{"formula": "BaAl₂P₂", "sg": "P2₁/c, No. 14", "case": "p-type carriers", "xc": "r²SCAN + spin-orbit coupling", "remark": "The undoped crystal's own electrons and holes change the coefficient by 10 μV/K or more up to 10¹⁸ per cm³ at 900 K, and the second set's often at heavier doping and lower temperature too. Those values hang on the gap, and on giving electrons and holes the same relaxation time. r2SCAN usually makes a gap too narrow. HSE06 gives these bands a gap of 1.56 eV", "Seebeck coefficient S at room temperature and doping concentration 1e+18 cm⁻³ [uV/K]": 588, "Seebeck coefficient S at room temperature and doping concentration 1e+19 cm⁻³ [uV/K]": 390, "Seebeck coefficient S at room temperature and doping concentration 1e+20 cm⁻³ [uV/K]": 194, "Seebeck coefficient S at room temperature and doping concentration 1e+21 cm⁻³ [uV/K]": 41}
{"formula": "Ir₆Zn₃ZrAl₂", "sg": "Immm, No. 71", "case": "biaxial ε∥ = -0.75%, (100) plane", "xc": "r²SCAN+SOC", "electronic DOS in a window of about ±0.4 eV centered on the Fermi energy [states/eV per atom]": 0.230}
{"formula": "ZnBeTe₂", "sg": "Pmn2₁, No. 31", "case": "excess electron self-trapped as a small polaron", "xc": "r²SCAN+rVV10", "remark": "no self-trapped carrier was found", "EST [eV]": 0.00}
{"formula": "ZrPtGe(001)/Y₂SiO₅(10-1) interface", "xc": "r²SCAN+rVV10", "remark": "this method failed a lab check: work of separation", "work per unit area to separate the interface into two free surfaces [J/m²]": 1.17}
{"formula": "Ba₂BiFeS₅", "sg": "Pnma, No. 62", "xc": "DFT-PBE", "spin moment per Fe atom [μ_B]": 3.26, "expt.": "ordered moment = 3.78 μB (for Fe, at a low temperature, by neutron diffraction, on a powder)"}
{"formula": "C₁₂H₁₃O₉Rb", "sg": "P-1, No. 2", "xc": "r²SCAN+rVV10", "stiffness matrix element C11 [GPa]": 34.5, "stiffness matrix element C12 [GPa]": 17.0, "stiffness matrix element C13 [GPa]": 15.0, "stiffness matrix element C22 [GPa]": 86.4, "stiffness matrix element C23 [GPa]": 12.5, "stiffness matrix element C33 [GPa]": 36.7}
{"formula": "YbAu₂", "sg": "I4/mmm, No. 139", "xc": "DFT-HSE06", "electronic DOS in a window of about ±0.2 eV centered on the Fermi energy [states/eV per atom]": 0.356, "mean Fermi speed [10⁵ m/s]": 6.794}
{"formula": "BaPb₂Br₅Cl", "sg": "Cm, No. 8", "xc": "DFT-r2SCAN", "min. optical phonon freq. at Γ (imag. as negative) [1/cm]": 27.13, "mean electronic dielectric constant ε∞": 3.840, "polarization-averaged long-wavelength refractive index": 1.960}
{"formula": "RuPdZnSn", "sg": "Pmmm, No. 47", "xc": "DFT-r2SCAN", "mean Bader atomic volume of ruthenium [Å³]": 17.5, "mean Bader atomic volume of palladium [Å³]": 17.0, "mean Bader atomic volume of zinc [Å³]": 11.6, "mean Bader atomic volume of tin [Å³]": 15.4}
{"formula": "Ca₄RhGa", "sg": "C2/c, No. 15", "xc": "DFT-r2SCAN", "L* (CIELAB colour)": 80, "CIELAB a*": -2, "yellowness (b*)": 8, "CIELAB chroma C*": 8}
{"formula": "Ca2LaIr", "sg": "Cmcm", "xc": "r²SCAN+rVV10", "mean Bader atomic volume of calcium [Å³]": 19.9, "mean Bader atomic volume of lanthanum [Å³]": 40.5, "mean Bader atomic volume of iridium [Å³]": 43.7}
{"formula": "Ga2P3O9F3", "sg": "P63/m", "case": "holes", "xc": "HSE06 + spin-orbit coupling", "remark": "The holes are so heavy that they may hop rather than move in bands, which the calculation assumes", "Seebeck coefficient S at T = 600 K and doping concentration 1e+18 cm⁻³ [uV/K]": 847, "Seebeck coefficient S at T = 600 K and doping concentration 1e+19 cm⁻³ [uV/K]": 648, "Seebeck coefficient S at T = 600 K and doping concentration 1e+20 cm⁻³ [uV/K]": 450, "Seebeck coefficient S at T = 600 K and doping concentration 1e+21 cm⁻³ [uV/K]": 252}